{"compound": "Ta2TiN3", "space_group": "Cm", "method": "r²SCAN", "resistivity ρ at 300 K [μΩ·cm]": 39.4}
{"compound": "NdCoSb2", "space_group": "P4/nmm", "method": "r²SCAN", "shear modulus of elasticity [GPa]": 41.4, "Young modulus [GPa]": 105, "Poisson's ratio (μ)": 0.26, "mass density [g/cm3]": 7.83, "hydrostatic bulk modulus [GPa]": 73.5, "A^U": 0.06}
{"compound": "SrRhNiGa2 (100)", "space_group": "I-4m2", "system": "slab thickness = 6.2 Å", "method": "PBEsol+DMFT", "largest long-lived d-shell local moment in the paramagnetic state [μ_B]": 0.084, "largest instantaneous d-shell moment m_inst [μ_B]": 1.143, "mass enhancement m*/m": 1.144}
{"compound": "Sn3As2Te2S4", "space_group": "R-3m", "method": "r2SCAN+rVV10", "mass density [g/cm3]": 5.42, "energy above the lowest-energy combination of other phases [meV per atom]": 87, "cohesive energy of the solid [eV per atom]": 3.33}
{"compound": "copper(II) gallate (CuGa2O4)", "space_group": "I4_1/amd", "method": "r2SCAN shifted to the HSE06 gap", "long-wavelength index of refraction": 2.00, "clamped-ion dielectric permittivity ε(∞)": 4.01, "n(589 nm)": 2.09, "double refraction at long wavelengths": 0.028, "birefringence value (Δn) at λ = 589 nm": 0.054, "Abbe number (ν_d)": 12}
{"compound": "ZB gallium(III) arsenide", "system": "oxygen atom occupying an arsenic lattice site paired with a boron atom occupying a gallium lattice site", "method": "HSE", "remark": "shallow levels aren't counted", "highest stable charge state [e]": 1}
{"compound": "bismuth metasilicate (Bi2SiO5)", "space_group": "C2/c", "expt.": "Bi2SiO5 (monoclinic ferroelectric, Cc): bulk modulus = 69 GPa (300 K, high-pressure synchrotron powder XRD)", "method": "r²SCAN", "hydrostatic bulk modulus [GPa]": 44.3}
{"compound": "ordered Mg0.2Hg0.8Te0.2Se0.8", "space_group": "I-4", "method": "r2SCAN+rVV10", "total magnetic moment per atom [μ_B/atom]": 0.00}
{"compound": "GaAl3N4", "space_group": "Cm", "system": "Ga vacancy, in the growth that favours it most", "method": "r2SCAN with HSE06 band edges", "midgap formation energy [eV]": 6.68}
{"compound": "ZnTl2SnAs4", "space_group": "I-42m", "method": "r²SCAN", "enthalpy of formation [eV per atom]": -0.10}
{"compound": "orthorhombic AGS", "method": "r²SCAN", "remark": "signs depend on the cell's orientation", "r33 [pm/V]": 3.31, "r13 [pm/V]": -1.70, "r23 [pm/V]": -1.65, "r51 [pm/V]": -1.57, "r42 [pm/V]": -1.43}
{"compound": "AgFeSi2O6", "space_group": "C2/c", "method": "r2SCAN+U", "enthalpy of formation [eV per atom]": -2.31}
{"compound": "Heusler Fe2VSi (100)", "system": "a half layer of Fe termination above VSi", "method": "r²SCAN", "workfunction [eV]": 4.21}
{"compound": "barium hydroxide bromide (Ba(OH)Br)", "space_group": "Pnma", "system": "(101) facet, Br termination above H, from the bulk band edges", "method": "HSE", "surface ionization potential [eV]": 6.95}
{"compound": "Cs4Mn2PdF12", "space_group": "I4_1/amd", "method": "r2SCAN+SOC", "orbital magnetic moment of manganese with spins along the a axis [μ_B]": -0.014}
{"compound": "FePt9In2", "space_group": "P4/mmm", "method": "r²SCAN", "(ρλ)_max (worst transport axis) [×10⁻¹⁶ Ω m²]": 15.8, "spin polarisation of the current [%]": 26}